DFT results

compound  space group  case  functional  remark  result  lab value
RbK2CdH5  I4/mcm, #140  -  HSE06  -  calculated band-gap energy 4.32 eV  -
lithium antimonide (111) covered by titanium aluminum carbide 312 (0001)  -  -  r²SCAN+rVV10  -  shortest film–substrate distance 2.75 Å; interface dipole potential step ΔV 2.76 eV  -
AgZn$_{2}$AlS$_{3}$O  Cm  -  r2SCAN  -  mean high-frequency relative permittivity 5.301; direction-averaged n(0) 2.303  -
TlV(SeO$_{4}$)$_{2}$  C2/m  -  r2SCAN  -  E$_{f}$ -1.17 eV per atom  -
tetragonal perovskite SRO  I4/mcm  -2% uniaxial strain parallel to [001]  PBEsol  -  DOS near E$_{F}$ (about ±0.2 eV) 0.642 states/eV per atom; spin polarization ratio near the Fermi energy -17.91 %; largest atomic spin magnetic moment 0.786 μ_B  unstrained SrRuO3 (Pnma): ordered moment = 1.4 μB (for Ru, neutron powder diffraction)
Nb$_{2}$NiRuSn$_{2}$  I$\bar{4}$2d  -  HSE06+SOC  -  relaxation-time-normalized electrical conductivity of the undoped crystal at 300 K 2e-05 ×10¹⁸ per Ω m s; relaxation-time-normalized electrical conductivity of the undoped crystal at 600 K 0.018 ×10¹⁸ per Ω m s; relaxation-time-normalized electrical conductivity of the undoped crystal at 900 K 0.25 ×10¹⁸ per Ω m s  -
Ru$_{5}$Ni  Cmmm  -  HSE06  -  calculated band-gap energy 0.00 eV  -
Ti$_{4}$AlC$_{2}$S  P$\bar{6}$m2  (11$\bar{2}$0) slab, 6.2 Å thick film  HSE06  doubtful: it includes the strain energy of another functional's geometry  surface energy γ 2.49 J/m^2  -
Ti$_{3}$VAl$_{2}$C$_{2}$  P3m1  -  r2SCAN  -  ρ 4.258 g/cm^3; mean distance to the closest neighbouring atom 2.259 Å; lattice parameter a 3.006 Å; unit-cell edge length c 13.58 Å; average distance from the V site to its 3 nearest neighbors 2.042 Å  -
Mg$_{8}$Pt$_{2}$In  C2/m  -  r2SCAN  -  reflectivity for light of wavelength 450 nm 69 %; reflectivity for light of wavelength 550 nm 75 %; reflectivity for light of wavelength 633 nm 76 %; reflectivity for light of wavelength 650 nm 75 %  -
La$_{4}$SnAsTe$_{2}$  P2/m  -  PBEsol  -  atomic volume 32.1 Å^3/atom  -
Co$_{4}$Au$_{5}$In  P4/mmm  -  r2SCAN  doubtful: it relaxed to a cell whose proportions differ from the given one's by over 8%  magnetization M 0.81 μB per atom  -
Na$_{2}$LiUO$_{4}$  I4/mmm  -  r²SCAN+U  -  E_above_hull 24 meV atom⁻¹; ρ 5.68 g/cm^3  -
HfZr$_{4}$Nb$_{2}$N$_{7}$  Cm  neutral vacancy on the Zr sublattice (site 4 of 4), periodic cell with 42 atoms  mBEEF  -  DOS near E$_{F}$ (about ±0.4 eV) 0.322 states/eV per atom  -
Ba$_{2}$SrPt$_{9}$  R$\bar{3}$m  -  r2SCAN  -  unscreened Drude plasma energy 2.97 eV; lowest principal unscreened plasma frequency 2.36 eV; LSPR quality factor −ε′/ε″ (λ = 633 nm) 0.21; solar absorptance α$_{s}$ (opaque) 41 %; visible light transmittance of a 10 nm film 23 %; width of the energy range where the principal components of Re ε differ in sign 0.00 eV  -
PaOI$_{2}$  R3m  T/K = 300  r²SCAN+rVV10  -  κ$_{L}$ ∥ a (within one 100 nm grain) 6.6 W/(m·K); phonon thermal conductivity in the b direction inside one 100 nm grain 6.6 W/(m·K); grain-interior phonon thermal conductivity parallel to c at 100 nm grain size 0.57 W/(m·K)  -